Q: What does r2SCAN meta-GGA give for Ni2Pt3 (P-1, No. 2)?
A: The atomic volume is 13.7 Å³/atom.

Q: What does r2SCAN meta-GGA give for In4AlAs5 (Cm, No. 8)?
A: The atomic volume is 27.2 Å³/atom.

Q: What does r2SCAN meta-GGA give for Sn3Ge2 (P-1, No. 2)?
A: The atomic volume is 30.1 Å³/atom.

Q: What does DFT (PBEsol) give for Ga6AlAsSb6 (Imm2, No. 44) (under uniaxial strain of +1% in the [100] direction)?
A: The atomic volume is 27.8 Å³/atom.

Experiment gives unstrained LaAlO3 (R-3c) a volume of 10.85 Å³/atom (diffraction).
Task: estimate the r2SCAN meta-GGA result for rhombohedral lanthanum aluminium oxide (R-3c, No. 167) (under uniaxial strain of +1.2% in the [1-100] direction).
Answer: atomic volume 11.0 Å³/atom

Q: What does r2SCAN+rVV10 give for SnReS2Se2 (C2/m)?
A: The atomic volume is 23.3 Å³/atom.

Q: What does r2SCAN meta-GGA give for Ca2IrPd3Ge4 (P-4m2)?
A: The atomic volume is 18.4 Å³/atom.

Task: estimate the r2SCAN+rVV10 result for Cs2TaNiS4 (Fddd, No. 70).
Answer: atomic volume 29.6 Å³/atom

Q: What does DFT (PBEsol) give for Bi2Se (P-3m1, No. 164)?
A: The atomic volume is 30.8 Å³/atom.

Q: What does r2SCAN+rVV10 give for ZrV2S5 (C2/m, No. 12)?
A: The atomic volume is 19.1 Å³/atom.

Task: estimate the r2SCAN meta-GGA result for Cs2Ni2US4 (C2/m, No. 12).
Answer: atomic volume 24.4 Å³/atom

Q: What does r2SCAN meta-GGA give for Pd5AgSb (P4/mmm)?
A: The atomic volume is 17.0 Å³/atom.

Q: What does PET-OMat-S (machine-learned potential) give for W2CoRh (P1) (P1 order with 67% unlike pairs)?
A: The atomic volume is 14.1 Å³/atom.

Q: What does HISS give for Hf6N2O (P-31m, No. 162)?
A: The atomic volume is 15.3 Å³/atom.

Task: estimate the r2SCAN meta-GGA result for VPd5 (C2/m, No. 12).
Answer: atomic volume 14.7 Å³/atom

Q: What does r2SCAN+rVV10 give for C11H11Fe2NO7S2 (P-1, No. 2)?
A: The atomic volume is 11.4 Å³/atom.

Task: estimate the r2SCAN meta-GGA result for Sc2Zr2BiAs (I4mm).
Answer: atomic volume 22.1 Å³/atom

Measurements on CdS (F-43m) find a volume of 24.81 Å³/atom (diffraction).
Q: What does DFT (PBEsol) give for zinc-blende CdS (F-43m)?
A: The atomic volume is 24.7 Å³/atom.

Q: What does r2SCAN meta-GGA give for Zn3(IO6)(IO3) (R3, No. 146)?
A: The atomic volume is 12.6 Å³/atom.

Task: estimate the r2SCAN meta-GGA result for Hf8N5 (P-4m2, No. 115).
Answer: atomic volume 14.2 Å³/atom

Q: What does r2SCAN meta-GGA give for Ir2Zn (P-3m1, No. 164)?
A: The atomic volume is 14.0 Å³/atom.

Q: What does DFT (PBEsol) give for Mg4PAsI2 (P2/m, No. 10)?
A: The atomic volume is 23.8 Å³/atom.

Task: estimate the HSE06 hybrid DFT result for CrInTe4 (P2/m, No. 10) (under uniaxial strain of -4.5% in the [010] direction) (remark: doubtful: it relaxed to a cell whose proportions differ from the given one's by over 8%).
Answer: atomic volume 29.2 Å³/atom

Measurements on Nb2Se3 (P21/m) find a volume of 20.02 Å³/atom (diffraction).
Q: What does r2SCAN+rVV10 give for Nb2Se3 (P2_1/m, No. 11)?
A: The atomic volume is 22.0 Å³/atom.